1. W2Ti (P-3m1, trigonal): MACE-MPA-0 (machine-learned potential) Voigt–Reuss–Hill shear modulus 96.19 GPa, Hill-averaged Young's modulus 256.1 GPa, C11 373.7 GPa, C12 183.8 GPa, C13 201.4 GPa, C33 356.1 GPa
2. NiTc2O8 (C2/c): DFT (r2SCAN) maximum local magnetic moment 1.64 μ_B, saturation magnetisation μ_0M_s 0.00 T, energy gain of the FM state over the most stable alternative spin configuration -1 meV per magnetic atom
3. Ba2MnTcO6 (R-3m): r2SCAN+U mean atomic volume 13 Å3/atom
4. L12 ScPt3 (Pm-3m, cubic): SCAN E_form -1.2 eV/atom [experiment: formation enthalpy = -380 kJ/mol]
5. rock-salt MgO: time-dependent LDA TDDFT principal electron energy-loss peak position 22.8 eV
6. AlCuHf2 (P4/mmm, tetragonal): DFT (r2SCAN) average DOS within approximately ±0.2 eV of the Fermi level 0.603 states/eV per atom, mean Fermi velocity ⟨vF⟩ 3.912 10⁵ m/s, Voigt–Reuss–Hill shear modulus 51.37 GPa, Hill-averaged Young's modulus 135.6 GPa, C11 170.9 GPa, C12 93.02 GPa
7. 2H-SnS2 (P-3m1), start: r²SCAN: GW (G0W0 from r2SCAN) computed electronic band gap 2.6 eV [experiment: band gap = 2.29 eV (300 K, piezoreflectance)]
8. TiNiLi2O4 (P2/m, monoclinic): r2SCAN+U magnetic moment 0.0 μB per atom
9. TaTi2B6 (P6/mmm, hexagonal): DFT-PBE volumetric mass density 7.18 g/cm3, energy relative to competing phases -15 meV atom⁻¹, atomization energy per atom 7.21 eV/atom, density of states at the Fermi level 0.23 per eV per atom
10. NaBO2 (R-3c, rhombohedral): DFT (r2SCAN) energy relative to competing phases -27 meV atom⁻¹
11. AgAlS2 (P3m1): DFT (r2SCAN) mh* along the heaviest direction 1.25 m₀, vertical energy spacing from the valence band edge to the next band below 0.43 eV, minimum direct CB1–CB2 splitting near the CBM 2.92 eV, closest approach in energy of the top valence band to the next lower band around the VBM 0.00 eV, absolute CBM offset between spin channels 0.00 eV, abs(Ev↑ − Ev↓) 0.00 eV
12. MnTl2F6 (P4/nmm, tetragonal): r2SCAN+U energy gain of the FM state over the most stable alternative spin configuration -28 meV per magnetic atom
13. layered NbLiO2, +1.5% biaxial strain in the (0001) plane: DFT-PBEsol lowest zone-centre optic mode frequency (negative when imaginary) 67.55 cm-1, average lattice thermal conductivity at 300 K 15.48 W/(m K), in-plane (⊥ c) lattice thermal conductivity at 300 K 21.14 W/(m K), κL,c(300 K) 4.160 W/(m K), isotopically pure lattice thermal conductivity κ_pure at 300 K, averaged over x, y and z 15.71 W/(m K)
14. SO3 (Pna21, orthorhombic): hybrid DFT (HSE06) computed electronic band gap 7.1 eV
15. ZnAu2Ti (Fm-3m, cubic): DFT-PBE E_form -0.4 eV/atom
16. double perovskite WMgBa2O6 (Fm-3m, cubic): DFT (r2SCAN) E_form -3.0 eV/atom
17. NiGeS (R3): DFT (r2SCAN) computed electronic band gap 0.2 eV
18. TlLi5Se3 (Cm, monoclinic): HSEsol mean atomic volume 20 Å3/atom
19. SiC7 (P-43m, cubic): DFT-PBE lowest zone-centre optic mode frequency (negative when imaginary) 525.6 cm-1, mean electronic dielectric constant ε∞ 6.509
20. strained Si (ε = +0.4%) doped to N_Al = 2 × 10¹³ cm⁻³: VASP (PBEsol) binding energy (BE) 40.0 meV, root mean square (RMS) radius 2.68 nm
21. Li2Ca2Ta3O10 (I4/mmm): DFT (r2SCAN) magnetic moment 0.0 μB per atom
22. Na2SiN2 (Ibam): DFT (r2SCAN) ε(0) 24
23. LiBGeO4 (I-4, tetragonal): PET-OMat-S (machine-learned potential) mean atomic volume 10 Å3/atom [experiment: volume = 9.99 Å³/atom (diffraction)]
24. Li4Zn5Si3 (Amm2): r2SCAN+rVV10 magnetic moment 0.0 μB per atom